Q: What unit cell volume has been measured for Zn3P2O8 (C2/c, 52 atoms per cell, diffraction)?
A: 665.4 Å³, or 12.80 Å³ per atom.

Task: give the experimental result for Sc2O3 (cubic C-type (bixbyite), Ia-3, Z = 16).
Answer: unit cell volume 955.4 Å³, or 11.94 Å³ per atom